compound	space group	system	measured	functional	remark	result
tetragonal K4AgBr5	I4, #79	-	-	r2SCAN+rVV10	-	electron mass (in the ab plane) 0.43 m_e; electron mass (along c) 0.42 m_e
orthorhombic BPSe4	P222, #16	-	-	r2SCAN+rVV10	-	mean Bader charge (B) 0.83 e; mean Bader charge (P) 0.52 e; mean Bader charge (Se) -0.34 e
monoclinic LiTlCd2Br6	C2/c, #15	-	-	r2SCAN+rVV10	-	mean Bader charge (Li) 0.90 e; mean Bader charge (Tl) 0.70 e; mean Bader charge (Cd) 1.05 e; mean Bader charge (Br) -0.62 e
cubic LiPtAl2	Fm-3m, #225	-	-	r2SCAN	-	plasma frequency 7.19 eV; rms Fermi velocity 10.9 ×10⁵ m/s; resistivity times mean free path 10.7 ×10⁻¹⁶ Ω m²
SrZn2	Imma	on the lattice of SrAl2	-	r2SCAN	doubtful	Drude plasma energy (mean over directions) 3.600 eV
monoclinic AgSbS2	P2/c, #13	-	-	r2SCAN	-	nearest neighbours (Sb–S) 2.45 Å; nearest neighbours (Ag–S) 2.68 Å
monoclinic MgCrF4	C2/c, #15	-	-	r2SCAN+U	-	other spins edge below the valence band top 4.21 eV; other spins edge above the conduction band bottom 0.45 eV
orthorhombic LaTa3O9	Pnma, #62	neutral Ta antisite on the La site (Ta_La), simulation box of 52 atoms	-	HSE06	doubtful: the k-mesh, or the interpolation on it, may be too coarse	net spin moment of the cell 2 μB; largest spin moment on one atom 0.747 μB
CuFe5O8	P2/c	-	Cu0.5Fe2.5O4 (alloy, Fd-3m): saturation moment per atom 0.7 μB (saturation magnetization at 10 K)	HSE06	-	magnetic moment 0.00 μB/atom
monoclinic Ba3Si4P6	P21/m, #11	for T = 600 K	-	r2SCAN	-	lattice thermal conductivity (a) 0.91 W/(m K); lattice thermal conductivity (b) 0.58 W/(m K); lattice thermal conductivity (c) 0.55 W/(m K)
rhombohedral Cd2VCl6	R-3, #148	-	-	r2SCAN+U+rVV10	-	field gradient Vzz (Cl) 7.38 ×10²¹ V/m²; field gradient's asymmetry (Cl) 0.57; quadrupole coupling size (Cl) 14.6 MHz; highest NQR line (Cl) 7.68 MHz
Ce3Si2S8I	C2/c	-	-	r2SCAN	-	sizes of spin moments (with spin-orbit coupling, Ce) 0.98 μB; net spin moment (with spin-orbit coupling) 1.98 μB per formula unit
rhombohedral CsRb2SbCl6	R3, #146	-	-	r2SCAN+rVV10	-	quadrupole coupling size (Sb) 22.7 MHz; highest NQR line (Sb) 6.80 MHz
(010) monoclinic Pb3Sn2S2Te3 surface	Cm, #8	thickness t = 6.5 Å	-	HSE06	-	surface ionization energy 4.57 eV
CaIn2	P63/mmc	(10-12) surface, ending in In over In and 2 Ca	-	r2SCAN	-	outer atoms move out from slab middle (In) -0.49 Å
rhombohedral In3Ga2Al2P7	R3m, #160	-	-	PBEsol	-	elastic constant C13 41.68 GPa; elastic constant C33 150.4 GPa; elastic constant C44 35.38 GPa; Poisson's ratio (Hill average) 0.276; Vickers hardness (empirical estimate) 6.051 GPa; longitudinal speed of sound in a polycrystal 5.693 km/s
orthorhombic Cu6TiSi2S9	Imm2, #44	-	-	HSE06	-	calculated band gap 1.47 eV
(110) cubic MgPtCuIn surface	F-43m, #216	thickness t = 9.0 Å	-	r2SCAN+SOC	-	surface energy 0.94 J/m2
Zr3Mn2Au	P4/mmm	-	-	r2SCAN	-	absorption of a small sphere in water (400 to 700 nm) 19 μm²/μm³; absorption of a small sphere in water (700 to 1350 nm) 5.6 μm²/μm³
tetragonal Ca2Pt4Zn3Ga	P-4m2, #115	-	-	r2SCAN	-	interband ε2 (3 eV) 8.8; interband ε2 (5 eV) 4.8
orthorhombic BaY2ZnO5	Pnma, #62	for T = 300 K	-	r2SCAN	-	frequency below which heat is carried (50%) 56 cm-1; frequency below which heat is carried (90%) 209 cm-1
Sc3Mg3IrGe2	P-62m	-	-	r2SCAN	-	states at Fermi level with spin-orbit coupling 0.47 per eV per atom
Hg10Zn6BeTcO18	P1	-	-	r2SCAN	the magnetic order is undecided	largest atomic moment 1.67 μB; magnetisation 0.06 T; lead of parallel spins over the best other order -1 meV per magnetic atom
tetragonal Sc2RhGa	P4/mmm, #123	-	-	r2SCAN	-	magnetic moment 0.00 μB/atom